DFT results

compound & symmetry & system & theory & remark & result & experimental value \\
\hline
BaCdSb₂ & I4/mmm & - & r2SCAN+rVV10 & - & K_0 40 GPa & - \\
La₃BiO₄Se₃ & Amm2 & - & r2SCAN shifted to the HSE06 gap & - & computed offset of the absorption onset above the band gap 0.12 eV; photon energy at which the direct absorption coefficient reaches 10 μm⁻¹ 2.49 eV; absorption coefficient at 589 nm from direct transitions 0.00 per μm; η_max of an ideal 0.5 μm thick solar cell (direct transitions only) 14.1 % & - \\
YCoO3 & Pnma & Co vacancy, in equilibrium with the phases into which the crystal would decompose & r2SCAN with HSE06 band edges & further charges may be stable & formation energy with the Fermi level at midgap 3.43 eV & - \\
CdCl2-type cadmium dibromide & R3̄m & - & GW (G0W0@r2SCAN) & - & computed E_g^dir 5.02 eV; QP weight at the VBM 0.79; quasiparticle weight at the conduction band minimum 0.83; computed band gap with SOC 4.73 eV; computed minimum vertical band gap in the presence of SOC 4.86 eV & band gap = 4.47 eV, band gap = 4.5 eV \\
La3RhPd2Sn3 & P-62m & - & r2SCAN meta-GGA & - & principal component of the electric field gradient at the palladium site 19.2 ×10²¹ V/m²; electric field gradient asymmetry η at the palladium nucleus 0.00; magnitude of the Pd quadrupole coupling constant 306 MHz; maximum palladium nuclear quadrupole resonance (NQR) frequency 91.8 MHz; principal component of the electric field gradient at the tin site 9.96 ×10²¹ V/m²; electric field gradient asymmetry η at the tin nucleus 0.66 & - \\
Hf(0001)/cubic ZnS(110) contact & - & - & r2SCAN+rVV10 with HSE06 band edges & this method failed a lab check: a barrier's change between two metals on one substrate & electron Schottky barrier 0.774 eV; hole Schottky barrier 2.63 eV & - \\
FeSn₂V₃(PO₄)₆ & P1 & - & r2SCAN+U & - & vanadium 3d occupation number per atom 2.9; centre of gravity of the occupied V 3d states with respect to the top of the valence band -3.53 eV; phosphorus 3p occupation number per atom 1.0; centre of gravity of the occupied P 3p states with respect to the top of the valence band -6.60 eV; oxygen 2p occupation number per atom 5.0; centre of gravity of the occupied O 2p states with respect to the top of the valence band -4.40 eV & - \\
CaAgAuZn2 & Imm2 & - & r2SCAN meta-GGA & - & Re ε_r at 633 nm wavelength -19; imaginary part of the dielectric function at 633 nm 10 & - \\
InGa₂BP₄ & Pm & - & AM05 & - & computed band gap 0.64 eV & - \\
FeGeSi₃₀ & P1 & - & r2SCAN meta-GGA & - & C24 -3.2 GPa; C25 5.1 GPa; C26 6.5 GPa; C34 8.1 GPa; C35 3.0 GPa; C36 3.9 GPa & - \\
LaMg₄Pd₂ & Cmmm & - & r2SCAN meta-GGA & - & principal component of the electric field gradient at the lanthanum site 6.52 ×10²¹ V/m²; electric field gradient asymmetry η at the lanthanum nucleus 0.13; magnitude of the La quadrupole coupling constant 32.5 MHz; maximum lanthanum nuclear quadrupole resonance (NQR) frequency 6.95 MHz; principal component of the electric field gradient at the palladium site -7.14 ×10²¹ V/m²; electric field gradient asymmetry η at the palladium nucleus 0.09 & - \\
CaFeSi₃ & I4mm & - & r2SCAN meta-GGA & - & average Bader volume per Ca atom 12.5 Å³; average Bader volume per Fe atom 15.3 Å³; average Bader volume per Si atom 17.4 Å³ & - \\
CrRuIr₂ & P4/mmm & - & r2SCAN meta-GGA & - & average Bader volume per Cr atom 9.0 Å³; average Bader volume per Ru atom 13.6 Å³; average Bader volume per Ir atom 16.1 Å³ & - \\
Bi₂ZnCrO₆ & P1 & - & r2SCAN+U & - & atomic volume 12.7 A^3/atom & - \\
GdIrSi₃ & I4mm & - & optB86b-vdW+U & - & computed band gap 0.00 eV & - \\
Ni7Al & I4/mmm & +1.5% biaxial strain in the (100) plane & PET-OMat-S (machine-learned potential) & - & atomic volume 11.1 A^3/atom & - \\
AlVCl₄I₂ & C2/m & - & r2SCAN+rVV10 & - & atomic volume 28.9 A^3/atom & - \\
amorphous Si0.8Sc0.2O1.63N0.18 on 4H-SiC & - & - & r2SCAN with hybrid band edges & a learned potential made the glass; this method failed a lab check: barrier for electrons & conduction-band offset ΔE_c (Si₀.₈Sc₀.₂O₁.₆₃N₀.₁₈ minus 4H-SiC) 2.49 eV & - \\
BiInSn₂Se₅ & Cmc2₁ & - & r2SCAN+rVV10 shifted to the HSE06 gap & - & computed offset of the absorption onset above the band gap 0.10 eV; photon energy at which the direct absorption coefficient reaches 10 μm⁻¹ 2.00 eV; absorption coefficient at 589 nm from direct transitions 17 per μm; η_max of an ideal 0.5 μm thick solar cell (direct transitions only) 28.8 % & - \\
theta-TaN & P-6m2 & As substituting for Ta, 1 in 18 & HSE06 hybrid DFT & - & near-Fermi-level density of states (DOS, window half-width ≈ 0.4 eV) 0.072 states/eV per atom & - \\
AuSnBi & I4mm & - & N12-SX & doubtful & ⟨v_F⟩ 10.84 10⁵ m/s & - \\
AgSe₃I & Pmna & - & r2SCAN+rVV10 & - & atomic volume 28.5 A^3/atom & volume = 28.29 Å³/atom (diffraction) \\
Nb₆RhPd(312) surface & Pm3̄ & - & r2SCAN meta-GGA & - & work function φ 3.93 eV & - \\
VSe5 & Cmcm & - & r2SCAN+rVV10 & - & density 5.17 g cm⁻³; signed distance to the hull of all other phases (positive above) 15 meV/atom; cohesive energy E_c 3.49 eV atom⁻¹; DOS at E_F 0.02 per eV per atom & - \\
beta-Mn2V2O7 & C2/m & - & HSE06 hybrid DFT & - & max abs(m) in Mn atomic spheres 4.16 μB; max abs(m) in V atomic spheres 0.16 μB & Mn2V2O7 (alpha, triclinic, P-1): ordered moment = 5.19 μB (single crystal, for Mn, 4 K, single-crystal neutron diffraction refinement) \\
Zn2GeSiN4 & P21 & electrons & HSE06+SOC & - & max. power factor/τ (T = 300 K) 2.2 ×10¹⁰ W/(m K² s); max. power factor/τ (T = 600 K) 6.0 ×10¹⁰ W/(m K² s); max. power factor/τ (T = 900 K) 11 ×10¹⁰ W/(m K² s) & - \\
Sr₂Mg₂Al₁₅ & R3̄m & - & r2SCAN meta-GGA & - & Sr 4d PDOS at E_F (states/eV/Sr atom) 0.30; Al 3p PDOS at E_F (states/eV/Al atom) 0.25 & - \\
vanadium disilicide & P3₂12 & Pb incorporated on the vanadium sublattice, 1 out of 9 & r2SCAN meta-GGA & - & substitutional energy 7.39 eV & - \\
TiWP₂ & P3̄m1 & - & r2SCAN meta-GGA & - & reflectance dip wavelength 410 nm; reflectance at the dip 46 % & - \\
Ag₈CdIn₇Te₈S₇At & P1 & - & HSEsol & - & formation energy per atom -0.41 eV atom⁻¹ & - \\
Th₅In₃B & P6₃/mcm & - & DFT (PBEsol) & - & atomic volume 27.0 A^3/atom & - \\
tellurium(IV) oxide & Fdd2 & sheared by +3% between the [100] and [010] axes & HSE06+BSE & - & E_b (lowest direct exciton) 0.651 eV; lowest bright exciton energy 4.517 eV; n at 589 nm including e–h interaction 2.299 & unstrained TeO2 (phase not stated): refractive index = 2.26 (single crystal, at 630 nm, anomalous Bragg diffraction geometry) \\